DFT results

With Boltzmann equation in r²SCAN+rVV10, with Mg's mass set to 96, we obtain for MgMoN2 in P63/mmc (temperature: 300, grain: 20, mass of: Mg, mass: 96.0) a mean lattice thermal conductivity at 300 K by the Boltzmann equation in r2SCAN, with one element's mass changed of 44.11 W/(m K), a lattice thermal conductivity in its best direction at 300 K by the Boltzmann equation in r2SCAN, with one element's mass changed of 51.15 W/(m K), a lattice thermal conductivity in its worst direction at 300 K by the Boltzmann equation in r2SCAN, with one element's mass changed of 30.04 W/(m K), a ratio of the best direction's lattice thermal conductivity to the worst's at 300 K by the Boltzmann equation in r2SCAN, with one element's mass changed of 1.70, a mean lattice thermal conductivity with one isotope of each element at 300 K by the Boltzmann equation in r2SCAN, with one element's mass changed of 67.86 W/(m K) and a mean width of the phonons, as a share of their frequency, at 300 K by the Boltzmann equation in r2SCAN, with one element's mass changed of 0.31 %.
With SCAN+rVV10, we obtain for chalcopyrite copper aluminum disulfide (at 4 GPa) a calculated smallest direct gap of 2.199 eV. As measured, CuAlS2 (chalcopyrite, I-42d) at ambient pressure has a band gap of 3.5 eV (298 K).
With r²SCAN+rVV10 with HSE06 band edges, we obtain for the cubic GaAs (110)/cubic PbTiO3 (100) interface, coincidence cell 3 a valence offset (film less substrate) of 1.66 eV and a conduction offset (film less substrate) of 0.261 eV.
Calculations on CsLiZnO2 in No. 156 with PET-OMAD-S (machine-learned potential) yield a lowest optical phonon at the zone centre (negative if imaginary) of 62.08 cm⁻¹, a mean lattice thermal conductivity at 300 K of 2.902 W/(m K), a lattice thermal conductivity across the c axis at 300 K of 3.504 W/(m K), a lattice thermal conductivity along the c axis at 300 K of 1.698 W/(m K) and a mean lattice thermal conductivity at 300 K with a single isotope of each element of 2.915 W/(m K).
Calculations on Ba2BeN2 in No. 139 with AFQMC yield a cohesive energy of 4.222 eV/atom.
Calculations on CuAg7Ge in No. 44 with r2SCAN yield a formation energy of 0.10 eV/atom.
With r2SCAN, we obtain for Y2CS in No. 166 (at 600 kelvin) a lattice thermal conductivity within one 100 nm grain (a) of 5.1 W/(m K), a lattice thermal conductivity within one 100 nm grain (b) of 5.1 W/(m K) and a lattice thermal conductivity within one 100 nm grain (c) of 3.0 W/(m K).
Calculations on SrNi2Ir3 (20-21) in No. 191 (nonmagnetic calculation) with r2SCAN yield a surface energy of 1.97 J/m2.
With r²SCAN with HSE06 band edges, we obtain for V on Ta's site in Ta2Pt3Se8 in Pbam a zero phonon line (hole capture at charge -1) of 1.01 eV, a relaxation energy (hole capture at charge -1) of 0.08 eV, an emission peak if radiative (hole capture at charge -1) of 0.92 eV and an emission width at 300 K (hole capture at charge -1) of 0.16 eV.
With r²SCAN with spin–orbit coupling, we obtain for conduction-band electrons in CoAuS2 in No. 194 (remark: The undoped crystal's own electrons and holes change the coefficient by 10 μV/K or more up to 10¹⁹ per cm³ at 600 K and up to 10²⁰ at 900 K, and the second set's often at heavier doping and lower temperature too. Those values hang on the gap, and on giving electrons and holes the same relaxation time. r2SCAN usually makes a gap too narrow. HSE06 gives these bands a gap of 1.17 eV) a highest power factor over relaxation time (with a coefficient of at least 100 microvolt per K, 300 K) of 27 ×10¹⁰ W/(m K² s).
Calculations on HfTiNbGe in P4mm (on the lattice of HfTiNbSn) with r2SCAN yield a density of states within about 0.2 eV of the Fermi level of 0.767 states/eV per atom and a mean Fermi velocity of 3.250 10⁵ m/s.
Calculations on NaLuBeSe3 in No. 63 with r2SCAN yield an energy above hull of 79 meV/atom, a cohesive energy of 4.32 eV/atom and a density of 5.32 g/cm³.
Calculations on NaLiPt4Al8 in No. 166 with a learned potential, on slabs that it relaxed and DFT didn't yield a mean surface energy of the equilibrium shape, from slabs that a learned potential relaxed and DFT didn't of 0.38 J/m², a share of the equilibrium shape on its main form of face, from slabs that a learned potential relaxed and DFT didn't of 82 %, a flatness of the equilibrium shape, from slabs that a learned potential relaxed and DFT didn't of 8.54, an elongation of the equilibrium shape, from slabs that a learned potential relaxed and DFT didn't of 1 and a sphericity of the equilibrium shape, from slabs that a learned potential relaxed and DFT didn't of 0.47.
With r2SCAN, we obtain for LiYSiO4 in No. 14 (at 300 kelvin) a cubic forces at classical thermal displacements percent of harmonic of 14, a four phonon percent of heat carrying phonons scattering of 4 and a tunnelling percent of conductivity of 6.
Calculations on Ruddlesden-Popper K3Zn2F7 with r2SCAN yield an electron Frohlich coupling of 4.22, an electron polaron binding of 192 meV, an electron polaron mass of 1.4 m_e, a hole Frohlich coupling of 7.57 and a mean longitudinal polar phonon of 43 meV.
Calculations on Fm-3m Na2O(111) on R3m GeTe(11-20) with r²SCAN+rVV10 yield a work of separation of 0.34 J/m², a shortest distance across of 3.14 Å and an interface dipole of -1.21 eV.
With r²SCAN+U, we obtain for AgCo(SeO3)2 in No. 33 an electron density of states mass of 0.99 m_e, an effective density of conduction states at 300 K of 2.5e+19 per cm³, a distance to the next conduction band of 0.25 eV, a hole mass of 3.9 m_e, a hole density of states mass of 4.2 m_e and an effective density of valence states at 300 K of 2.2e+20 per cm³.
With r2SCAN, we obtain for GdRu2Si2 in No. 139 a volume of 16.7 Å³/atom.
With r2SCAN, we obtain for aluminum selenide in No. 9 ((001) biaxial strain, ε = -2%) a volume of 24.5 Å³/atom. As measured, unstrained Al2Se3 (Cc) has a volume of 24.63 Å³/atom (diffraction).
Calculations on amorphous Sb52Se21Te14S13 with r²SCAN with HSE06's shift (remark: a learned potential made the glass) yield a refractive index at 1550 nm of 4.532.
With r2SCAN, we obtain for LuY7O12 in No. 24 an energy above hull of 1 meV/atom, a cohesive energy of 7.23 eV/atom and a density of 5.55 g/cm³.
Calculations on TaRhAl2 in No. 123 with r2SCAN yield a bulk modulus of 187 GPa.
With r²SCAN with spin–orbit coupling, we obtain for conduction-band electrons in ZnIn2SnO6 in No. 146 a Seebeck coefficient at 600 K (doping 1e+18 per cm³) of -382 μV/K, a Seebeck coefficient at 600 K (doping 1e+19 per cm³) of -194 μV/K and a Seebeck coefficient at 600 K (doping 1e+20 per cm³) of -61 μV/K.
Calculations on Cs2Zn2SbP in No. 187 (P-6m2 chemical order, 50% hetero-pairs) with r²SCAN0 (remark: doubtful: it includes the strain energy of another functional's geometry) yield an energy relative to the P-6m2 order with 0% unlike pairs of -31.00 meV/atom.